DFT results

Ti4Rb2O9 [C2/m, monoclinic] by r2SCAN+U -> shear modulus G 37 GPa, Young's modulus E 95 GPa
AgPtPd [P3m1, trigonal] by DFT-r2SCAN -> shear modulus G 55.6 GPa, Young's modulus E 151 GPa, transverse contraction ratio 0.36, ρ 14.5 g/cm3, bulk modulus of elasticity 181 GPa, universal anisotropy factor A_U 1.4
Ti8Tl4CN3 [P-3m1] by DFT-r2SCAN -> shear modulus G 91 GPa, Young's modulus E 224 GPa
CuCa2NaS3 [R3m, rhombohedral] by DFT-r2SCAN -> shear modulus G 24 GPa, Young's modulus E 61 GPa
SrPdTeO6 [P-31c] by r2SCAN+rVV10 -> shear modulus G 49 GPa, Young's modulus E 128 GPa
AlTa7 [Im-3m, cubic] by DFT-PBEsol -> shear modulus G 61 GPa, Young's modulus E 166 GPa
Hf2Ta2Al3 [P6/mmm] by DFT-r2SCAN -> shear modulus G 104 GPa, Young's modulus E 253 GPa
In5AuY6 [Cmmm, orthorhombic] by DFT-r2SCAN -> shear modulus G 20.8 GPa, Young's modulus E 56.6 GPa, transverse contraction ratio 0.36, ρ 6.94 g/cm3, bulk modulus of elasticity 66.3 GPa, universal anisotropy factor A_U 7.7
BaTi2P4O14 [C2/c, monoclinic] by r2SCAN+U -> shear modulus G 44.5 GPa, Young's modulus E 107 GPa, transverse contraction ratio 0.21, ρ 3.53 g/cm3, bulk modulus of elasticity 56.6 GPa, universal anisotropy factor A_U 1.2
hexagonal NiTe by r2SCAN+rVV10 -> shear modulus G 36 GPa, Young's modulus E 98 GPa
InTiRh2 [I4/mmm, tetragonal] by DFT-r2SCAN -> shear modulus G 81 GPa, Young's modulus E 213 GPa
cubic SrF2 [Fm-3m] by DFT-r2SCAN -> shear modulus G 36 GPa, Young's modulus E 92 GPa [measured: shear modulus = 34.6 GPa (fluorite, 300 K, Hill average of single-crystal constants, ultrasonic pulse), Young's modulus = 89.1 GPa (300 K, Hill average of single-crystal elastic constants)]
SnBeAg2S4 [I-42m, tetragonal] by DFT-r2SCAN -> shear modulus G 22.1 GPa, Young's modulus E 59.7 GPa, transverse contraction ratio 0.35, ρ 4.63 g/cm3, bulk modulus of elasticity 66.2 GPa, universal anisotropy factor A_U 1.1
Bi7In6Ba4 [Im-3m, cubic] by r2SCAN+rVV10 -> shear modulus G 16.3 GPa, Young's modulus E 42.6 GPa, transverse contraction ratio 0.31, ρ 7.91 g/cm3, bulk modulus of elasticity 36.9 GPa, universal anisotropy factor A_U 0.07
TiHfO4 [P2/c, monoclinic] by DFT-r2SCAN -> shear modulus G 85.6 GPa, Young's modulus E 225 GPa, transverse contraction ratio 0.31, ρ 7.67 g/cm3, bulk modulus of elasticity 177 GPa, universal anisotropy factor A_U 1.3 [measured: TiHfO4 (Pbcn): density = 7.21 g/cm³; TiHfO4 (columbite-type (alpha-PbO2), disordered cations, Pbcn): bulk modulus = 147 GPa (ceramic, 300 K, high-pressure x-ray diffraction)]
Pt2Pd2RhFe [Pmc21, orthorhombic] by DFT-r2SCAN -> shear modulus G 87.7 GPa, Young's modulus E 233 GPa, transverse contraction ratio 0.33, ρ 14.6 g/cm3, bulk modulus of elasticity 222 GPa, universal anisotropy factor A_U 0.63